Simulation summary

We ran r²SCAN on Zn4O9As2 [P2_1/c, no. 14] and found that its volume is 12 Å3/atom. Experimentally, it has a volume of 11.88 Å³/atom (diffraction).

We ran r²SCAN on Al3AgTa2 [P6_3/mmc, no. 194] and found that its volume is 16 Å3/atom.

We ran MS1 on PdCs2H6 [Fm-3m, no. 225] and found that its volume is 21 Å3/atom.

When RhSe3O9 [Cc, no. 9] is calculated with r²SCAN, the volume is 14 Å3/atom.

When BiSbS2O6F2 [Pm, no. 6] is calculated with HSE, the volume is 18 Å3/atom.

When Hf2Zr2N3 [C2/m] is calculated with r²SCAN, the volume is 14 Å3/atom.

When NbGe2 [I4/mmm] is calculated with BEEF-vdW, the volume is 17 Å3/atom.

When NaCr2PaO8 [I-4m2] is calculated with r²SCAN, the volume is 13 Å3/atom.

We ran r²SCAN on Pd2Y2Si [C2/c, no. 15] and found that its volume is 20 Å3/atom.

We ran GGA-PBEsol on KCsH2O2 [P1, no. 1] and found that its volume is 16 Å3/atom.

When YK2O2 [P-3m1, no. 164] is calculated with r²SCAN, the volume is 22 Å3/atom.

We ran HSE06+D3(BJ) on C14H22CuN4 [P-1, no. 2] (at p = 1 GPa) (remark: doubtful: the cell isn't fully relaxed) and found that its volume is 8 Å3/atom. Measurements on C14H22CuN4 (P-1) at ambient pressure find a volume of 8.91 Å³/atom (173 K, diffraction).

We ran WC on ordered Sc0.5Al0.5N [P4/mmm, no. 123] (biaxially strained by +2.4% in the (001) plane) and found that its volume is 10 Å3/atom.

When SnCd4LiNa7Ge3S16 [P1, no. 1] is calculated with r2SCAN+rVV10, the volume is 25 Å3/atom.

When Pt2Mo-type Ni2V is calculated with r2SCAN+rVV10, the volume is 11 Å3/atom. Experiment gives it a volume of 11.57 Å³/atom (diffraction).

We ran r²SCAN on B20 RuGe [P213] and found that its volume is 14 Å3/atom.

When In2PtCoLa6 [P-1, no. 2] is calculated with r²SCAN, the volume is 33 Å3/atom.

We ran r²SCAN on Ag2Mg4Ba [P4_2/mnm, no. 136] and found that its volume is 25 Å3/atom.

We ran r²SCAN on PrCsO2 [P6_3/mmc, no. 194] and found that its volume is 21 Å3/atom.

When Al2GaP3 [P3m1, no. 156] is calculated with HSE, the volume is 20 Å3/atom.

When Tl11Nb3O15Te [R3, no. 146] is calculated with HSE, the volume is 24 Å3/atom.

We ran r²SCAN on Y5Ge2Sb [I4/mcm, no. 140] and found that its volume is 26 Å3/atom.

We ran r²SCAN on Sc6CP2 [P21/c] and found that its volume is 19 Å3/atom.

We ran PET-MAD-S 1.6 (machine-learned potential) on PbGe2 [P-3m1, no. 164] and found that its volume is 29 Å3/atom.

When Rh2Zr2SbAs [P-4m2, no. 115] is calculated with GGA-PBEsol, the volume is 19 Å3/atom.

When Zn8CuCa7O16 [P2_1, no. 4] is calculated with r2SCANh, the volume is 12 Å3/atom.

When NbTiZr2Sb2 [Immm, no. 71] is calculated with r²SCAN, the volume is 21 Å3/atom.

When MgB2GeO6 [R-3] (at 8 GPa) is calculated with PET-MAD-S 1.6 (machine-learned potential), the volume is 8 Å3/atom.

When MgCuLaS3 [P2_1/m, no. 11] is calculated with r²SCAN, the volume is 20 Å3/atom.

When Sn3Ag5Ba2 [Ibam, no. 72] is calculated with r²SCAN, the volume is 26 Å3/atom.

When SnCa3Cl8 [R-3m, no. 166] is calculated with r2SCAN+rVV10, the volume is 28 Å3/atom.

When rock-salt InP [Fm-3m] (-1% biaxial strain in the (001) plane) is calculated with r²SCAN, the volume is 20 Å3/atom. In the lab, unstrained InP (F-43m) shows a volume of 25.03 Å³/atom (diffraction).